When the (110) MoO6Sr2Ta surface (space group I4/m, #87) (O-terminated, with TaMoO2 beneath, from the bulk band edges) is calculated with HSE06 hybrid DFT, the E_vac − E_VBM is 4.0 eV.
We ran r²SCAN+rVV10 on SSc3Se3 (space group I4132, #214) and found that its volumetric mass density is 4.42 g/cm3, its signed distance to the hull of all other phases (positive above) is 26 meV per atom, its cohesive energy (E_coh) is 5.43 eV per atom and its density of states at the Fermi energy is 0.41 per eV per atom.
When BBaF10P (space group P-62m, #189) is calculated with r2SCAN meta-GGA, the modulus of volume elasticity is 39 GPa.
We ran r²SCAN+rVV10 and r²SCAN on BaCuLaTe3 (space group Pnma, #62) and found that its electron Fröhlich coupling constant is 1.32, its binding energy of the electron polaron is 23 meV, its electron effective mass including polaronic renormalisation is 0.71 m₀, its hole Fröhlich parameter α_h is 1.32, its binding energy of the hole polaron is 23 meV and its m_pol (holes) is 0.69 m₀.
We ran r²SCAN+rVV10 on C10H5BrCl2N2 (space group P21, #4) and found that its C46 is 0.8 GPa.
We ran r²SCAN with HSE06 band edges on the Tm vacancy in O12Tm6U (space group R-3, #148) and found that its non-4f unpaired-electron count for net charge -2 is 1 and its non-4f unpaired-electron count for net charge -3 is 0.00.
We ran r2SCAN meta-GGA on BiNbO4 (space group Cmc21, #36) (uniaxial [100] strain of +2%) and found that its atomic volume is 14 Å^3/atom. Experimentally, unstrained BiNbO4 (P-1) has a volume of 13.55 Å³/atom (diffraction).
We ran r²SCAN+rVV10 on a film of Pnnm CrB4 (100) on R-3m YOF (0001) and found that its minimum atom–atom distance between film and substrate is 2.00 Å and its interface dipole potential step ΔV is 0.94 eV.
When NaSi (space group C2/c, #15) is calculated with r2SCAN meta-GGA, the 3p orbital population per Si atom (occupied states) is 3.1 and the occupied Si 3p band centre relative to the VBM is -2.07 eV.
When Al5Mn6Ti (space group Immm, #71) is calculated with r2SCAN meta-GGA, the formation energy is -0.3 eV per atom.
When hole carriers in cubic Cl3CsSn (space group Pm-3m, #221) is calculated with HSE06 with spin–orbit coupling, the largest ratio of power factor to scattering time at 300 K is 1.2 ×10¹⁰ W/(m K² s), the largest ratio of power factor to scattering time at 600 K is 3.2 ×10¹⁰ W/(m K² s) and the largest ratio of power factor to scattering time at 900 K is 6.0 ×10¹⁰ W/(m K² s).
When pyrite-type NiS2 is calculated with DFT-LDA, the Ni spin magnetic moment m_s is 0.00 μB. As measured, it has an ordered moment of 1.17 μB (for Ni, 4.2 K, neutron powder diffraction).